Simulation summary

formula; symmetry; functional; result; measured
ordered Ga₀.₂Al₀.₈N; C2/m; PBE; min. optical phonon freq. at Γ (imag. as negative) 177.6 cm⁻¹; -
NaInBr₃; R3̄; HSE06; calculated bandgap energy 2.79 eV; -
ordered PtHg₀.₅Zn₀.₅; P4/mmm; PBEsol; electrical resistivity at 300 K 4.2 uOhm cm; -
orthorhombic iron disulfide; -; LDA; mean atomic volume 12.8 Å³ per atom; volume 13.61 Å³/atom (diffraction)
InAl2P3; I-4m2; PET-MAD-S 1.6 (machine-learned potential); mean atomic volume 22.1 Å³ per atom; -
ordered Zr₀.₇₅Hf₀.₂₅N; Cmmm; r2SCAN; min. optical phonon freq. at Γ (imag. as negative) 130.3 cm⁻¹; -
RbCaBi; Pnma; r2SCAN+rVV10; mean atomic volume 39.1 Å³ per atom; -
ordered ZrTe₂.₅S₀.₅; Pm; r2SCAN+D4; mean atomic volume 29.3 Å³ per atom; -
Lu₃ThP₄(100); Pm3̄m; r2SCAN; r2SCAN energy change on adsorption of H₂ without dissociation -0.12 eV; -
KSnCl3; P21/m; r2SCAN+rVV10; calculated smallest direct gap 3.20 eV; -
ordered Na₀.₂Li₀.₈; I4/mmm; PBEsol; "logarithmic average phonon frequency ω_log 16.1 meV; λ⟨ω²⟩ 167 meV²"; -
La₆Ru₃I₂; P3̄m1; PBEsol; "mass density 7.01 g/cm^3; DOS at the Fermi level 0.54 per eV per atom"; -